Compound  Symmetry  expt.  Functional  Result
SnO2  C2/m  SnO2 (P42/mnm): volume = 11.91 Å³/atom (diffraction)  r²SCAN+rVV10  volume 12.6 Å³/atom
marcasite sodium superoxide  -  -  PBE  total magnetic moment per atom 0.33 μ_B/atom
AgSn3  P-3m1  -  PBE+D3(BJ)  ΔH_f 0.03 eV per atom
TlCu2S2  I4/mmm  -  r²SCAN+rVV10, for the best-conducting or the mean polarisation  lowest plasmon energy for the most conductive or the average polarisation 1.34 eV